First-principles data

| compound | space group | case | method | remark | result | experiment |
|---|---|---|---|---|---|---|
| Y2C3(110) (I-43d) deposited on PbTe(110) (Fm-3m) | - | - | r2SCAN+rVV10 with HSE06 band edges | this method failed a lab check: a barrier's change between two metals on one substrate | Schottky barrier Φp 0.810 eV | - |
| hexagonal La3NiFeS7 | P63 | - | DFT (r2SCAN) | - | in-plane (ab) electron effective mass 27 m_0; me* along c 6.5 m_0 | - |
| hexagonal Ti4SnC2Bi | P-6m2 | - | DFT (r2SCAN) | - | average net Bader charge per Ti atom 1.49 e; average net Bader charge per Sn atom -0.88 e; average net Bader charge per C atom -2.14 e; average net Bader charge per Bi atom -0.78 e | - |
| orthorhombic Sc3CAs (100) surface | Cmcm | 3.5 Å film | r2SCAN+SOC | - | work function Φ 3.0 eV | - |
| monoclinic Sr2(SO3)(SO4) | Cm | - | DFT (r2SCAN) | - | rigidity modulus 18.0 GPa; elastic modulus 46.5 GPa; transverse contraction ratio 0.29; crystal density 3.54 g/cm3; bulk modulus B 35.9 GPa; A^U 6.6 | - |
| orthorhombic La3Sn2Ge2 | Immm | - | DFT (r2SCAN) | - | computed VBM–CBM gap 0.0 eV | - |
| Ca2CdAsBi | Cmc21 | (100) surface, 4.5 Å film | HISS+SOC | - | VBM depth below vacuum 3.9 eV | - |
| GeTe | Pnma | - | r2SCAN with spin–orbit coupling | The undoped crystal's own electrons and holes change the coefficient by 10 μV/K or more up to 10¹⁹ per cm³ at 600 K and up to 10²⁰ at 900 K, and the second set's often at heavier doping and lower temperature too. Those values, of which some even have their sign reversed, hang on the gap, and on giving electrons and holes the same relaxation time. r2SCAN usually makes a gap too narrow. HSE06 gives these bands a gap of 0.48 eV | Seebeck coefficient at zero doping and 300 K with 1/τ(E) ∝ DOS(E) 79 uV/K; Seebeck coefficient at zero doping and 600 K with 1/τ(E) ∝ DOS(E) -17 uV/K; Seebeck coefficient at zero doping and 900 K with 1/τ(E) ∝ DOS(E) -56 uV/K | - |
| beta-silicon triboride | - | Al-on-Si substitution (Al(Si)), site 8h at 0 0.15 0.0, in the growth that favours it most | r2SCAN with HSE06 band edges | further charges may be stable | defect formation enthalpy with the Fermi energy at midgap 1.23 eV | - |
| ScRuZn | I4mm | - | DFT (r2SCAN) | - | Fermi-level density of states 0.61 per eV per atom | - |
| tetragonal Ba2CaAg3Sb4 | P-4m2 | - | r2SCAN+rVV10 | - | optical reflectivity R at 450 nm 43 %; optical reflectivity R at 550 nm 38 %; optical reflectivity R at 633 nm 34 %; optical reflectivity R at 650 nm 34 % | - |
| tetragonal Pt5BeSi2 | P4/nmm | - | DFT (r2SCAN) | - | atomic volume 14 Å³ per atom | - |
| rhombohedral ScZrP2 | R-3m | - | AM05 | - | D(E) averaged from about 0.4 eV below to about 0.4 eV above EF 0.367 states/eV per atom | - |
| tetragonal CuO (copper(II) oxide) | P42/mmc | +2.25% biaxial strain in the (110) plane | DFT (r2SCAN) | - | D(E) averaged from about 0.2 eV below to about 0.2 eV above EF 0.554 states/eV per atom; average electron speed at the Fermi level 2.993 10⁵ m/s; energy relative to the unstrained structure 4.354 meV atom⁻¹; avg. in-plane stress (+ = tension) 3.042 GPa | - |
| rhombohedral ordered Sn0.25Ge0.75Te | R3m | - | r2SCAN+rVV10 | - | pressure coefficient of the highest-frequency mode -6.6 cm-1/GPa; mode gamma of the highest-energy phonon -1.40; minimum Grüneisen coefficient of vibrational modes with wavenumbers of at least 50 cm-1 -1.5; elastic bulk modulus 32 GPa | Sn0.25Ge0.75Te (alloy, R3m): bulk modulus 34 GPa (resonant ultrasound spectroscopy at room temperature) |
| Y3BiO6 | R-3 | - | DFT (r2SCAN) | - | highest longitudinal-optic (LO) polar mode frequency 595 cm⁻¹ | - |
| tetragonal LaRu2Ga2 | I4/mmm | - | DFT (r2SCAN) | - | Ru quadrupolar coupling magnitude 102 MHz; highest nuclear quadrupole resonance frequency of ruthenium 30.5 MHz; principal EFG component Vzz at the Ga site 4.83 ×10²¹ V/m²; Ga-site field-gradient asymmetry parameter 0.00; Ga quadrupolar coupling magnitude 20.0 MHz; highest nuclear quadrupole resonance frequency of gallium 9.98 MHz | - |
| orthorhombic Na2SeO4 (sodium selenate) | Cmcm | -1.5% uniaxial strain along [010] | DFT (LDA) | - | me* 0.52 m_0 | - |
| cubic Sc6In2ON | Fm-3m | - | DFT (r2SCAN) | - | principal EFG component Vzz at the N site 0.00 ×10²¹ V/m² | - |
| zincblende GeSi | - | - | hybrid DFT (HSE06) | - | optical dielectric constant 12.3; index of refraction (n) 3.51; n_max − n_min 0.000; sub-bandgap reflectance 0.310; electronic polarisability 8.05 Å³ per formula unit | - |
| rhombohedral CdCl2 (cadmium(II) chloride) | R-3m | - | DFT (r2SCAN) | - | r²SCAN bandgap excluding SOC 4.16 eV | band gap 6.4 eV (single crystal, near-normal-incidence reflectance) |
| trigonal KBaLaBr6 | P-31c | - | hybrid DFT (HSE06) | - | computed minimum direct energy gap 5.66 eV; computed fundamental gap including spin–orbit effects 5.47 eV; computed minimum vertical band gap in the presence of SOC 5.55 eV | - |
| orthorhombic Ba2Sc2O5 | Ima2 | - | DFT (r2SCAN) | - | isochoric specific heat capacity (298 K) 0.421 J g⁻¹ K⁻¹ | - |
| rhombohedral CsRb2Ag3As2 | R-3m | - | DFT (PBEsol) | - | Debye temperature from elastic constants 155.1 K | - |